Computed values

Crystal & Symmetry & System & Theory & Result & experiment \\
\hline
Al₄SiC₄ & P6₃mc, #186 & - & DFT (r2SCAN) & average volume per atom 11.2 Å^3/atom & volume = 11.20 Å³/atom (298 K, diffraction) \\
V₃(BO₃)₂ & Pnnm, #58 & start: r²SCAN & spin-polarised G₀W₀@r2SCAN (with PBEsol+U's spin-orbit coupling added) & fundamental gap from one-shot GW on top of r2SCAN with SOC included 3.40 eV; energy separation between spin-up and spin-down conduction band minima from single-shot GW on r2SCAN with SOC 0.00 eV; energy of the lowest unoccupied d level above the conduction band minimum (G0W0 on r2SCAN, with SOC) 0.26 eV & - \\
Mg₃TiRh₄ & P4/mmm, #123 & - & MACE-MPA-0 (machine-learned potential) & E_f -0.67 eV/atom & - \\
Cu₂TiV₃(PO₄)₆ & P1, #1 & - & r2SCAN+U & bare plasma frequency ωpl 0.24 eV; Fermi velocity vF (rms) 0.47 ×10⁵ m/s; resistivity–mean free path product (ρλ) 444 ×10⁻¹⁶ Ω m²; minimum plasma frequency 0.12 eV; ħω_p (max) 0.36 eV; best-axis ρλ 239 ×10⁻¹⁶ Ω m² & - \\
caesium chromate & Pnma, #62 & - & DFT (r2SCAN) & principal component of the electric field gradient at the chromium site 0.47 ×10²¹ V/m²; EFG asymmetry (Cr) 0.23; Cr quadrupolar coupling constant CQ (absolute value) 1.69 MHz; highest ν_NQR(Cr) 0.852 MHz & quadrupole coupling = 1.23 MHz (for Cr, for ⁵³Cr, at 295 K, by nuclear magnetic resonance) \\
Ti₂V₄Fe₃C₃ & C2/c, #15 & - & DFT (r2SCAN) & bare plasma frequency ωpl 2.33 eV; Fermi velocity vF (rms) 2.08 ×10⁵ m/s; resistivity–mean free path product (ρλ) 20.2 ×10⁻¹⁶ Ω m²; minimum plasma frequency 1.99 eV; ħω_p (max) 2.55 eV; best-axis ρλ 17.5 ×10⁻¹⁶ Ω m² & - \\
CoPd₄Ni₂Fe & P4mm, #99 & - & MACE-MPA-0 (machine-learned potential) & min. optical phonon freq. at Γ (imag. as negative) 67.19 cm^-1 & - \\
Cs₂Cu(SO₄)₂·6H₂O Tutton's salt & - & - & DFT (r2SCAN) & Js 0.032 T & - \\
calcite-type indium orthoborate & - & vacant O site & r2SCAN with HSE06 band edges & no-phonon line energy for hole trapping by the defect in charge state 0 2.59 eV; relaxation energy for hole capture in charge state 0 1.45 eV; mean phonon energy of the q → q + 1 hole-capture transition with q = 0 62 meV; lower limit on the Huang–Rhys factor for hole capture by a center of charge 0 23.3; ΔEb (classical, nonradiative hole capture, q = 0) 0.22 eV; luminescence band maximum for radiative capture of a hole by the defect with charge 0 1.14 eV & - \\
Cu₂CdGeO₄ & P2/m, #10 & - & HSE06+D3 & theoretical direct band gap 2.24 eV; theoretical Eg (with SOC) 1.86 eV; mass density 6.50 g/cc; energy relative to competing phases 94 meV/atom & - \\
Ca₂MgReN₄ & Pmn2₁, #31 & - & DFT (r2SCAN) & E_above_hull 46 meV/atom; cohesive energy per atom 4.97 eV/atom; mass density 4.67 g/cc; formation energy with SOC -0.887 eV/atom & - \\
Ba₄Cu₂O₇ & P2₁/c, #14 & - & DFT (r2SCAN) & conduction-band density-of-states effective mass 13 mₑ; Nc at 300 K 1.1e+21 per cm³; energy separation between the two lowest conduction bands 0.00 eV; effective mass of a hole (m*h) 4.8 mₑ; valence-band density-of-states effective mass 8.8 mₑ; NV (300 K) 6.6e+20 per cm³ & - \\
Al(H₂PO₂)₃ & C2/c, #15 & - & r2SCAN shifted to the HSE06 gap & n at 589 nm along the indicatrix axis 32° from the crystallographic c axis 1.59; refractive index along the b axis at 589 nm 1.60; index of refraction at 52° to the a-axis for a wavelength of 589 nm 1.62 & - \\
CdZnPb₂As₄ & I4̄, #82 & - & DFT (r2SCAN) & theoretical energy band gap 0.00 eV & - \\
NaCuZrTe₃ & Pnma, #62 & - & r2SCAN+rVV10 shifted to the HSE06 gap & static refractive index n(0) 3.46; clamped-ion dielectric permittivity ε(∞) 11.9; index of refraction n for 589 nm light 4.11; long-wavelength birefringence 0.749; birefringence (λ = 589 nm) 1.159; direct absorption edge (α = 1 μm⁻¹) 0.74 eV & - \\
SrMgPtGe₂ & I4̄m2, #119 & - & PET-OMat-S (machine-learned potential) & G_VRH 39.73 GPa; Hill Young's modulus EH 100.0 GPa; second-order elastic constant C11 111.5 GPa; second-order elastic constant C12 36.97 GPa; second-order elastic constant C13 49.64 GPa; second-order elastic constant C33 131.3 GPa & - \\